1. AlB2-type zirconium diboride, -1.6% uniaxial strain along [1-100]: AM05 calculated bandgap energy 0.00 eV
2. triclinic RbCoSeCl$_6$ (P1, triclinic): HSE06 calculated bandgap energy 1.61 eV
3. hexagonal barium silver sulfide BaAg$_3$S$_3$ (P6$_3$/m, hexagonal): HSE06 calculated bandgap energy 0.00 eV
4. orthorhombic RbOsSbO$_6$ (Imma, orthorhombic): HSE06 calculated bandgap energy 1.02 eV
5. orthorhombic scandium tungsten oxide ScWO$_4$ (Cmmm, orthorhombic): GW (G0W0@r2SCAN) calculated bandgap energy 1.71 eV
6. PuB4O8 (C2/c): r2SCAN calculated bandgap energy 1.40 eV
7. Hg2Zn3S2Te3 (Imm2), -2% uniaxial strain along [100]: HSE12+SOC calculated bandgap energy 0.73 eV
8. monoclinic zinc manganese indium sulfide ZnMnIn$_4$S$_8$ (Cm, monoclinic): HSE06 calculated bandgap energy 1.65 eV
9. SbI3Br2Cl6 (P-1): HSE06 calculated bandgap energy 2.10 eV
10. LiNbO3-type zinc metastannate: DD-r2SCANH with spin-orbit coupling calculated bandgap energy 4.11 eV [lab value: band gap 3.4 eV]
11. SnNb2O6 (C2/c), -1.2% uniaxial strain along [100]: PBEsol calculated bandgap energy 1.69 eV [lab value: unstrained SnNb2O6 (C2/c): optical gap 2.33 eV (roughly, with about 2.45 eV in most powders from a flux, at an unstated temperature, by diffuse reflectance)]
12. CaSc4O6 (Cmcm): r2SCAN calculated bandgap energy 0.00 eV